Computed values

According to r2SCAN, monoclinic KSmGeSe4 (space group No. 4) has a volume of 29.5 A^3/atom. Experimentally, KSmGeSe4 (P21) has a volume of 28.80 Å³/atom (298 K, diffraction).